First-principles data

cubic double perovskite MoNiSr₂O₆ by r2SCAN+U → largest magnetic moment from the spin density integrated over an atomic sphere 1.70 μ_B [observed: MoNiSr2O6 (I4/m): ordered moment 1.88 μB (for Ni, 20 K, neutron powder diffraction)]
Fm-3m TaC(100) on Cmcm TaB(010) by r2SCAN+rVV10 → work of separation W_sep 6.38 J/m², shortest interatomic distance across the interface 2.10 Å, contact potential difference -0.690 eV
trigonal Ca₂TeCl₂ (P3̄m1) by HSE06 → calculated lowest direct band-gap energy E_dir 4.077 eV
LaIr3Sn2 (P6/mmm) by r2SCAN → distance between the nearest iridium and tin atoms 2.66 Å, distance between the nearest lanthanum and tin atoms 3.37 Å
triclinic Zr₃Tl₄O₁₂ (P1̄) by r2SCAN → density 8.39 g/cc, energy relative to competing phases 65 meV per atom, cohesive energy 5.25 eV/atom
rhombohedral Pt₆Mg₈Sb (R3̄) by r2SCAN → number of electrons in occupied 5d states per Pt atom 9.4, DOS-weighted average of E − E_F over occupied Pt 5d states -3.21 eV, number of electrons in occupied 5s states per Sb atom 1.7, DOS-weighted average of E − E_F over occupied Sb 5s states -10.01 eV, number of electrons in occupied 5p states per Sb atom 3.7, DOS-weighted average of E − E_F over occupied Sb 5p states -4.27 eV
tetragonal Al₃AgSr₂Ge₄ (P4̄m2) by r2SCAN → density of states at the Fermi level 0.19 per eV per atom
2H-WS₂ (P6₃/mmc) by r2SCAN+rVV10 → mean force-constant self-term for W 448 N/m, mean force-constant self-term for S 228 N/m
rhombohedral Cd₅HgS₄Te₂ (R3) by HSE06 → calculated lowest direct band-gap energy E_dir 1.064 eV
monoclinic Na₂CoCO₇S (P2₁) by r2SCAN+U → hull distance 57 meV per atom, density 2.82 g/cc
K2WBr4Cl2 (C2/m) by r2SCAN+U+rVV10 → Cl quadrupolar coupling magnitude 21.6 MHz, highest ν_NQR(Cl) 11.2 MHz
tetragonal HfSrO₃ (I4/mcm), Ru substitutional on Hf, 1/6 substitution by r2SCAN → a-axis lattice constant 5.708 Å, unit cell dimension c 8.231 Å, average distance from the impurity site to the 6 nearest atoms 1.999 Å, relative change in mean atomic volume -1.958 %